First-principles data

| compound | space group | case | method | remark | result | lab value |
|---|---|---|---|---|---|---|
| InGaN2(100) [wurtzite (11-20)]/SrMg2Sb2(0001) heterojunction | - | - | r2SCAN+rVV10 with HSE06 band edges | - | hole barrier from InGaN2 into SrMg2Sb2 -0.68 eV; electron barrier from SrMg2Sb2 into InGaN2 -0.38 eV | - |
| HgNa2O2 | #139 | oxygen-site fluorine (FO) | r2SCAN with HSE06 band edges | - | zero-phonon transition energy for hole capture by the q = 0 defect 1.50 eV; structural relaxation energy after a defect of charge 0 captures a hole 1.00 eV; mean phonon energy Eph for capture of a hole by the 0 charge state 33 meV; lower bound on the electron–phonon coupling strength (Huang–Rhys S) for hole capture at defect charge 0 30.5; crossing-point barrier for nonradiative multiphonon hole capture by the center in charge state 0 0.06 eV | - |
| AuSbS2 | #152 | - | DFT-r2SCAN | - | bulk modulus 28 GPa | - |
| PdRb2Se16 | #117 | - | r2SCAN+rVV10 | - | modulus of rigidity 8.1 GPa; Young's modulus 21.4 GPa; Poisson coefficient 0.33; ρ 4.63 g/cm3; bulk modulus of elasticity 20.4 GPa; Ranganathan–Ostoja-Starzewski anisotropy index 0.39 | - |
| Ag3PdBa3 | #12 | - | DFT-r2SCAN | - | intraband plasma frequency 2.83 eV; root mean square (RMS) electron velocity on the Fermi surface 4.16 ×10⁵ m/s; ρ0λ product 27.1 ×10⁻¹⁶ Ω m²; min. plasma freq. 2.35 eV; largest principal value of ωp 3.21 eV; figure of merit ρλ along the optimal transport axis 22.7 ×10⁻¹⁶ Ω m² | - |
| In2TlRbBr4 | #10 | - | r2SCAN+rVV10 | - | Rb-site Vzz 0.34 ×10²¹ V/m²; quadrupole asymmetry parameter for rubidium 0.95; size of the Rb NMR quadrupolar coupling CQ 1.10 MHz; maximum rubidium nuclear quadrupole resonance (NQR) frequency 0.630 MHz; Tl-site Vzz -0.58 ×10²¹ V/m²; quadrupole asymmetry parameter for thallium 0.47 | - |
| BiCsGeS4 | #14 | - | DFT-PBE | - | calculated smallest direct band-gap energy Eg,dir 2.07 eV | - |
| SiP2O6F2 | #147 | - | HSE06+BSE | - | binding energy of the lowest Q = 0 exciton 1.295 eV; E_opt (first bright exciton) 7.826 eV; index of refraction n at a wavelength of 589 nm accounting for electron-hole attraction 1.610 | - |
| La2ScPt7P3 | I-4m2 | - | DFT-r2SCAN | - | formation energy from the elements -1.3 eV per atom | - |
| Ti3Zr3Ge2As | #189 | +1% biaxial strain in the (0001) plane | DFT-PBEsol | without LO-TO splitting | ω_max(Γ) 308 cm⁻¹ | - |
| NiCaLiF6 | #163 | - | r2SCAN+U | - | size of the Ca NMR quadrupolar coupling CQ 1.09 MHz; maximum calcium nuclear quadrupole resonance (NQR) frequency 0.235 MHz; Ni-site Vzz 16.5 ×10²¹ V/m²; quadrupole asymmetry parameter for nickel 0.00; size of the Ni NMR quadrupolar coupling CQ 64.8 MHz; maximum nickel nuclear quadrupole resonance (NQR) frequency 32.4 MHz | - |
| Hg3Te2S | #36 | - | r2SCAN+rVV10 | - | bulk modulus 48 GPa | - |
| CdO | #87 | +3.6% uniaxial strain along [100] | DFT-HSE06 | - | V/N 19 Å^3/atom | unstrained CdO (Fm-3m): volume = 12.94 Å³/atom (diffraction) |
| KTlSiTe2Se | C2/m | - | r2SCAN+rVV10 | - | avg. Bader charge (K) 0.83 e; avg. Bader charge (Tl) 0.50 e; avg. Bader charge (Si) 1.30 e; avg. Bader charge (Te) -0.73 e; avg. Bader charge (Se) -1.18 e | - |
| Ti2AlC | #65 | - | PET-OMat-S (machine-learned potential) | - | V/N 14 Å^3/atom | - |
| RuK2ONBr5 | #62 | - | r2SCAN+rVV10 | - | hole eff. mass (b direction) 2.8 mₑ; hole effective mass along [100] 24 mₑ | - |
| PdRh2Ru | #166 | - | DFT-r2SCAN | - | (ρλ)_max (worst transport axis) 8.90 ×10⁻¹⁶ Ω m² | - |
| Rh3SbTe | #26 | - | DFT-r2SCAN | - | avg. Bader charge (Rh) -0.31 e; avg. Bader charge (Sb) 0.64 e; avg. Bader charge (Te) 0.29 e | - |
| Ge | - | indium–arsenic defect pair (InGe–AsGe) | DFT-HSE06 | - | binding energy Eb for Fermi level at the valence band maximum (energy released on pairing) 0.62 eV; binding energy Eb for Fermi level in the middle of the gap (energy released on pairing) 0.62 eV; binding energy Eb for Fermi level at the conduction band minimum (energy released on pairing) 0.62 eV; binding energy Eb for neutral defects (energy released on pairing) 1.37 eV | - |
| Al2Ba5As6 | #55 | - | r2SCAN+rVV10 shifted to the HSE06 gap | - | index of refraction along a at a wavelength of 589 nm 3.56; index of refraction for b-polarized light (589 nm) 3.63; index of refraction for c-polarized light (589 nm) 3.08 | - |
| ZnZr2P | #11 | - | DFT-r2SCAN | - | ε1 at 633 nm 4.6; imaginary relative permittivity (2nk) at 633 nm 17 | - |
| K3BP2(110) slab | #15 | terminated by KP over K, from the bulk band edges | DFT-HSE06 | - | surface electron affinity χ 0.9 eV | - |
| Zr2ScN3 | #164 | - | PET-MAD-S 1.6 (machine-learned potential) | - | bulk modulus 210 GPa | - |
| ZrLa2CaO6 | #148 | - | DFT-r2SCAN | without LO-TO splitting | ω_max(Γ) 673 cm⁻¹ | - |
| Ga5Mn2Sc | #139 | spins alternating (110) planes | DFT-r2SCAN | - | density of states within about 0.4 eV of the Fermi energy 0.420 states/eV per atom; largest local spin magnetic moment μ_spin 3.162 μB | - |
| Nb8TaTi2 | #12 | - | DFT-r2SCAN | - | Ti 3d PDOS per atom integrated over occupied states 2.8; band center ε_3d − EF of occupied Ti states -1.20 eV; Ta 5d PDOS per atom integrated over occupied states 3.9; band center ε_5d − EF of occupied Ta states -1.73 eV; Nb 4d PDOS per atom integrated over occupied states 4.3; band center ε_4d − EF of occupied Nb states -1.65 eV | - |
| BiSbO3 | #33 | +1.5% uniaxial strain along [100] | DFT-r2SCAN | - | frequency of the lowest Γ-point optical mode (negative values denote imaginary frequencies) 34.48 cm⁻¹; average high-frequency dielectric constant 4.939; static refractive index n(0) averaged over directions 2.222 | - |
| ordered HgSe0.125Te0.875 | #25 | - | MACE-MPA-0 (machine-learned potential) | - | bulk modulus 37 GPa | - |
| Al2Cu2Te2SeS | #1 | - | DFT-r2SCAN | - | formation energy from the elements -0.6 eV per atom | - |
| K2Ir8BeAl5Ge2 | I4/mmm | - | r2SCAN+rVV10 | - | ρ 10.64 g/cm3; signed distance to the hull of all other phases (positive above) 72 meV atom⁻¹; atomisation energy per atom 5.88 eV per atom; density of states at the Fermi energy 0.38 per eV per atom | - |
| V4Bi6CaO20 | #2 | vanadium-site cobalt (Co_V), site 2i at 0.34 0.38 0.25 | r2SCAN with HSE06 band edges | - | number of unpaired electrons in the +2 charge state 2; number of unpaired electrons in the 0 charge state 4; number of unpaired electrons in the -1 charge state 5; number of unpaired electrons in the -2 charge state 4; number of unpaired electrons in the -3 charge state 3 | - |
| Ir2RhMg | #44 | - | DFT-r2SCAN | - | density of states at the Fermi level with spin-orbit coupling 0.49 per eV per atom; binding energy per atom relative to free atoms (SOC included) 5.22 eV per atom | - |